Simulation summary

Sr3Sc4O9 (R3) / DD-r2SCANH / calculated band gap: 5.97 eV
RbKCa2Sb2 (P4mm) / DFT-HSE06 / calculated band gap: 2.14 eV
Mg$_2$AsI$_6$Br (P-3, trigonal) / DFT-HSE06 / calculated band gap: 3.32 eV
Ag$_4$Zn$_3$Al (P4/mmm, tetragonal) / DFT-r2SCAN / calculated band gap: 0.00 eV
HfZr$_2$SiC$_4$ (P3m1, trigonal), +1.5% (11-20) biaxial strain, out-of-plane dimension fixed / DD-r2SCANH / calculated band gap: 1.34 eV
LaAuCdGe2 (I-4m2) / HSE12 / calculated band gap: 0.00 eV
GaSnF$_5$ (Immm, orthorhombic) / DFT-HSE06 / calculated band gap: 4.32 eV
(100)-oriented Li$_2$EuGeS$_4$ surface (I-42m, tetragonal), t$_{film}$ = 6.5 Å / DFT-HSE06 / calculated band gap: 2.33 eV; vs experimental value: bulk Li2EuGeS4 (I-42m): band gap = 2.54 eV
Nb$_2$RhIrSn$_2$ (Pm, monoclinic) / DFT-HSE06 / calculated band gap: 1.24 eV
RbAg$_2$SbS$_4$ (P3$_2$21, trigonal) / B3LYP / calculated band gap: 2.00 eV
VRu$_3$ (P6$_3$/mmc, hexagonal) / DFT-r2SCAN / calculated band gap: 0.00 eV
KAl2BiO6 (R3), at 8 GPa / GW (G0W0@HSE06) / calculated band gap: 2.35 eV
Pt2Mo-type VNi$_2$, under uniaxial strain of +3% in the [001] direction / vdW-DF3-opt2 / calculated band gap: 0.00 eV
B20 manganese monosilicide (P2$_1$3, cubic), under uniaxial strain of +1.5% in the [001] direction / DFT-r2SCAN / calculated band gap: 0.00 eV; vs experimental value: unstrained MnSi (P213): band gap = 0 eV (a metal, no gap)
Ca$_3$Fe$_4$Mo$_6$O$_{24}$ (P-1, triclinic) / DFT-HSE06 / calculated band gap: 1.67 eV
ZnBeSe$_2$ (Cm, monoclinic) / DFT-HSE06 / calculated band gap: 3.50 eV
MgWS4 (P2/c), -4.5% biaxial strain in the (100) plane, other dimensions held / DFT-HSE06 / calculated band gap: 0.38 eV
GeSeS (Pc, monoclinic), 1/1 SL / HSE06+D3 / calculated band gap: 2.77 eV
KIrIn$_3$ (Pm-3m, cubic) / DFT-r2SCAN / calculated band gap: 0.00 eV
Ca$_4$Hf$_4$O$_{11}$ (Pm, monoclinic) / DFT-r2SCAN / calculated band gap: 0.93 eV
Sn$_5$C$_3$Ge$_2$ (P3m1, trigonal) / WC / calculated band gap: 0.00 eV
Ta2GaN (P63/mmc) / DFT-r2SCAN / calculated band gap: 0.00 eV
C15 ZrCo$_2$, uniaxial [001] strain of +1.6%, laterally clamped / HISS / calculated band gap: 0.00 eV
La$_2$MoO$_6$ (I4$_1$/acd, tetragonal) / DFT-HSE06 / calculated band gap: 4.00 eV; vs experimental value: optical gap = 3.65 eV (at an unstated temperature, by reflection spectroscopy, on a powder)